Calculated properties

compound	space group	case	functional	remark	result	experiment
PbZrO3	Pbam	Zr vacancy, in the growth that favours it most	r2SCAN with HSE06 band edges	further charges may be stable; The perfect crystal gains by a distortion that a defect or a carrier set off in another calculation, so it is probably unstable at 0 K, and these numbers are for the undistorted form	defect formation energy at the valence band maximum (q = -4) 8.02 eV	-
K3TaF8	No. 186	-	DFT (r2SCAN)	-	slope of E_g versus pressure -66.8 meV/GPa; computed dE_g/d ln V 2.18 eV; computed volume deformation potential of the minimum direct band gap 2.20 eV; inverse volume compressibility 32.7 GPa	-
Lu2MgWO6	P1	-	r2SCAN+U	-	computed lowest direct bandgap 2.09 eV; computed E_g^SOC 2.05 eV	-
LaYSe2	No. 166	-	r2SCAN+rVV10	-	lanthanum 5d density of states at the Fermi energy per eV per lanthanum atom 0.87; lanthanum 4f density of states at the Fermi energy per eV per lanthanum atom 0.23; yttrium 4d density of states at the Fermi energy per eV per yttrium atom 0.68; selenium 4p density of states at the Fermi energy per eV per selenium atom 0.074	-
spinel MgRh2O4	-	holes	r2SCAN + spin-orbit coupling	The undoped crystal's own electrons and holes change the coefficient by 10 μV/K or more up to 10¹⁸ per cm³ at 900 K, and the second set's often at heavier doping and lower temperature too. Those values hang on the gap, and on giving electrons and holes the same relaxation time. r2SCAN usually makes a gap too narrow. HSE06 gives these bands a gap of 3.12 eV; The holes are so heavy that they may hop rather than move in bands, which the calculation assumes	Seebeck coefficient S at T = 600 K and doping concentration 1e+18 cm⁻³ 873 uV/K; Seebeck coefficient S at T = 600 K and doping concentration 1e+19 cm⁻³ 675 uV/K; Seebeck coefficient S at T = 600 K and doping concentration 1e+20 cm⁻³ 477 uV/K; Seebeck coefficient S at T = 600 K and doping concentration 1e+21 cm⁻³ 280 uV/K	-
RbEr2Cu3Se5	No. 63	-	DFT (r2SCAN)	-	nearest-neighbour bond length d(Cu–Se) 2.39 angstrom; nearest-neighbour bond length d(Er–Se) 2.77 angstrom; nearest-neighbour bond length d(Rb–Se) 3.41 angstrom	-
FrGeH3	No. 31	-	r2SCAN+rVV10	-	m_e*[010] 0.38 m_0; m_e* along a 0.90 m_0; m_e*[001] 1.1 m_0	-
Ti2MnPdSb2	No. 160	-	DFT (r2SCAN)	-	fractional change in magnetic moment per fractional change in volume 2.76; inverse volume compressibility 99.9 GPa	-
ZnBeTe2	No. 31	Be-site Al (AlBe)	DD-RSH-CAM	-	E(+1/-1) - E_VBM 2.42 eV; E_CBM - E(+1/-1) 0.46 eV	-
Na4Ca2MgGe2N6	No. 12	temperature: 300, mass of: Ge, mass: 28.1	Boltzmann equation in r2SCAN, with Ge's mass set to 28.1	-	coherence fraction κ_C/(κ_P + κ_C) at 300 K from r2SCAN BTE calculations with one element's mass modified 15.00 %; Γ_4ph/Γ_total of heat-carrying phonons at 300 K (r2SCAN, BTE, mass of one element changed) 8.0 %; phonon MFP at 50% κ_L accumulation at 300 K from the r2SCAN BTE with the atomic mass of one element modified 16.3 nm; a-axis lattice thermal conductivity κ_lat at 300 K with mass substitution on one element (r2SCAN, phonon BTE) 5.10 W/(m K); κ_l,b (300 K, BTE, r2SCAN, mass substitution on one element) 3.64 W/(m K); lattice thermal conductivity along the c axis at 300 K (BTE, r2SCAN, one element's mass modified) 4.95 W/(m K)	-
YZrRuIr	No. 99	-	DFT (r2SCAN)	-	cell volume per atom 18.7 Å³ per atom	-
Y2ZnGa3	P3m1	-	DFT (r2SCAN)	-	average Bader volume of Y 16.4 Å^3; average Bader volume of Zn 19.6 Å^3; average Bader volume of Ga 22.8 Å^3	-
Ba2Mg(BO3)2	R-3m	Ba on Mg's site	r2SCAN with HSE06 band edges	further charges may be stable	number of unpaired spins in charge state 0 0.00; number of unpaired spins in charge state -1 1; number of unpaired spins in charge state -3 1; number of unpaired spins in charge state -4 0.00	-
Cs2CrCl5·4H2O	No. 15	-	r2SCAN+U	-	cell volume per atom 18.2 Å³ per atom	volume 18.03 Å³/atom (diffraction)
Lu4Al2O9	P21/c	-	hybrid DFT (HSE06)	-	net magnetic moment μ 0.00 μ_B/atom	-
P3121 selenium(10-10) with a Pm-3m TbHg(111) overlayer	-	-	r2SCAN+rVV10	this method failed a lab check: work of separation	work of separation (WoS) 4.11 J m⁻²	-